With r2SCAN, we obtain for hexagonal ZnAgZr (P6_3/mmc, No. 194) a Zr 4d orbital occupancy per atom of 3.5, a zirconium 4d band centre (filled states only, Fermi level at zero) of -1.95 eV, an Ag 4d orbital occupancy per atom of 9.7, a silver 4d band centre (filled states only, Fermi level at zero) of -5.52 eV, a Zn 3d orbital occupancy per atom of 9.9 and a zinc 3d band centre (filled states only, Fermi level at zero) of -7.56 eV.
With r2SCAN, we obtain for rhombohedral HfMgBi2O6 (R3, No. 146) a single-axis rms displacement u_rms (Bi, 298 K) of 0.088 Å, a single-axis rms displacement u_rms (Mg, 298 K) of 0.082 Å, a single-axis rms displacement u_rms (Hf, 298 K) of 0.074 Å and a single-axis rms displacement u_rms (O, 298 K) of 0.093 Å.
With r2SCAN+rVV10, we obtain for monoclinic EuNa4Ge2Te6 (C2, No. 5) an energy above hull (E_hull) of 0.0 meV atom⁻¹, a cohesive energy (E_coh) of 3.22 eV atom⁻¹, a volumetric mass density of 4.72 g/cc and an energy of formation including the spin-orbit interaction of -0.899 eV atom⁻¹.
With r2SCAN+rVV10, we obtain for La2GaTe (Cmcm) a maximum local moment m_max of 0.12 μ_B, a saturation magnetization of 0.00 T, an abs(P(EF)) of 0.00 % and an E(lowest non-FM order) − E(FM) of -6 meV per magnetic atom.
Calculations on tetragonal AlRhFeMn (P-4m2, No. 115) with r2SCAN yield a Fermi-level density of states of 0.47 per eV per atom.
Calculations on Cr3Si-type AlMo3 with LAK yield a calculated E_gap of 0.00 eV. Experiment gives it a band gap of 0 eV (a metal, no gap).
Calculations on trigonal Ni2MgLaGe2(10-12) surface (P-3m1, No. 164) with r2SCAN (remark: on (10−12), nearest to Ge and La) yield a r²SCAN barrier height ΔE‡ for dissociating adsorbed NH3 of 1.30 eV, an energy barrier for dissociating gaseous NH3 on the surface (r²SCAN) of 0.37 eV, an adsorption energy ΔE_ads of NH3 dissociated into neighboring fragments, calculated with r2SCAN of -0.52 eV and a r²SCAN transition state energy for dissociative chemisorption of NH3 of 0.373 eV.
Calculations on orthorhombic ScLuO3(100) surface (Pnma, No. 62) (5.6 Å thick layer) with HSE12 (remark: doubtful: it includes the strain energy of another functional's geometry) yield a surface energy σ of 1.47 J m-2.
Calculations on monoclinic SrAu2S4O16 (C2/m, No. 12) with r2SCAN yield an elastic stiffness C11 of 36.5 GPa, an elastic stiffness C12 of 10.1 GPa, an elastic stiffness C13 of 6.8 GPa, an elastic stiffness C22 of 110 GPa, an elastic stiffness C23 of 26.3 GPa and an elastic stiffness C33 of 49.1 GPa.
With r2SCAN, we obtain for tetragonal InCuHf2 (I4/mmm, No. 139) a shortest Hf–Cu bond length of 2.74 Å, a shortest Cu–In bond length of 2.76 Å and a shortest Hf–In bond length of 3.12 Å.
With r2SCAN+rVV10 shifted to the HSE06 gap, we obtain for triclinic C11H19Cl2FeN2PS (P-1, No. 2) a long-wavelength limit of the optical refractive index n∞ of 1.68, a high-frequency dielectric constant ε∞ of 2.82, a refractive index n (λ = 589 nm) of 1.70, a long-wavelength birefringence of 0.136, a Δn(589 nm) of 0.148 and a νd of 41.
Calculations on rhombohedral PbKBr3 (R3c, No. 161) with r2SCAN+rVV10 yield an energy above hull (E_hull) of 41 meV atom⁻¹, a cohesive energy (E_coh) of 3.10 eV atom⁻¹, a volumetric mass density of 4.33 g/cc and an energy of formation including the spin-orbit interaction of -1.345 eV atom⁻¹.